Simulation summary

LuNiSi (Pnma) | r²SCAN | total solar absorptance of a smooth, flat surface 49 % | plasmonic FOM (−Re ε/Im ε) at 633 nm 0.00 | reflectance (633 nm) 50 % | luminous transmittance in daylight (10 nm film) 29 %
rock-salt NaF (Fm-3m) | PBEsol (remark: without LO-TO splitting) | highest phonon wavenumber at q = 0 (without LO–TO splitting) 248 cm⁻¹ [experiment: highest zone-centre phonon = 250.5 cm⁻¹]
AlHfCN (R3m) | LDA (VWN) | DOS near E$_{F}$ (about ±0.2 eV) 0.047 states/eV per atom
2H-silicon carbide (P6$_{3}$mc), +4.5% biaxial strain in the (10-10) plane | PBE | strain-induced change in total energy 64.89 meV atom⁻¹ | mean in-plane normal stress in the tension-positive convention 20.57 GPa
Sr$_{2}$AgGaI (R3m) | PBEsol | electrical resistivity of a square nanowire 8 nm wide at 300 K 45.1 μΩ-cm
YbCuSb (P6$_{3}$/mmc) | r²SCAN | magnetic moment per atom 0.0 μB/atom
ordered Sn$_{0.5}$Ge$_{0.5}$I$_{2}$ (P2$_{1}$), temperature: 300, doping: 20 | r²SCAN | complexity factor (n-type, 10²⁰ carriers/cm³, 300 K) 16.3 | peak σS² along the most favorable axis relative to σS² along the least favorable axis at equal n-type doping (300 K) 265.1 | p-type Fermi surface complexity factor N$_{v}$*K* at 10²⁰ cm⁻³ and 300 K 3.8 | thermoelectric power factor (PF) anisotropy ratio, best/worst axis, with hole doping optimised for the best axis (T = 300 K) 18.8
MgHgPb (F$\bar{4}$3m) | r2SCAN, for the best-conducting or the mean polarisation (remark: above a zero of ε1 at 0.96 eV that is too damped to count) | energy ħω_pl of the lowest plasma resonance (highest-conductivity or mean polarisation) 9.56 eV